* rhombohedral aluminum carbide: r2SCAN (remark: without LO-TO splitting) highest optical phonon frequency at Γ 883 cm-1 [measured: highest zone-centre phonon = 864.4 cm⁻¹ (powder, Raman)]
* amorphous SiO2, Sr on Si's site, mean over sites: HSE06 (remark: this method failed its lab check; a learned potential made the glass; HSE06 spreads holes too much in silica) (0/-) charge transition level above the VBM 3.80 eV, (0/-) charge transition level below the CBM 3.70 eV, (-/2-) charge transition level above the VBM 3.88 eV, (-/2-) charge transition level below the CBM 3.61 eV, (0/2-) charge transition level above the VBM 3.84 eV, (0/2-) charge transition level below the CBM 3.65 eV
* RhAuBi3 [P21/c]: r2SCAN+rVV10 mean atomic volume 25.6 Å3/atom
* Cs2SrCeO4 [#10]: r2SCAN E above hull 0.0 meV atom⁻¹, cohesive energy 4.95 eV/atom, D_calc 5.72 g cm⁻³
* Li2Sc2CO2 [#166]: PBEsol, of the electrons alone, at long wavelengths refractive index 3.222, birefringence 1.377
* Mg3Ni2Cu [Cmmm]: r2SCAN lightness in the CIE L*a*b* color space 80, a* 1, CIELAB b* (+ yellow, − blue) -4, CIELAB chroma 4
* BaAg2HfSe2S2 [#5]: r2SCAN mean atomic volume 26.9 Å3/atom
* MgGeP2 (magnesium germanium phosphide) [#122]: SevenNet-0+D3(BJ) (machine-learned potential) E_f -0.30 eV/atom
* tetragonal platinum(II) sulfide (101) with a CsCl-type HoHg (110) overlayer: r2SCAN+rVV10 (remark: this method failed a lab check: work of separation) work of separation 2.72 J/m^2
* MgxZn1−xV2O6 (x = 0.714) [#12], random alloy: r2SCAN mixing enthalpy ΔH_mix 0.3 meV atom⁻¹, mixing enthalpy interaction parameter 0.015 eV per shared site, D_calc 3.85 g cm⁻³, excess volume relative to Vegard's law -0.1 %
* Ti2Fe [Cmcm]: r2SCAN iron electric field gradient (Vzz) -0.97 ×10²¹ V/m², EFG asymmetry parameter η at the Fe site 0.69
* Bi2SnSe4 [Cmcm]: r2SCAN+rVV10 E above hull 41 meV atom⁻¹, cohesive energy 3.18 eV/atom, D_calc 7.07 g cm⁻³, DFT+SOC formation energy -0.329 eV/atom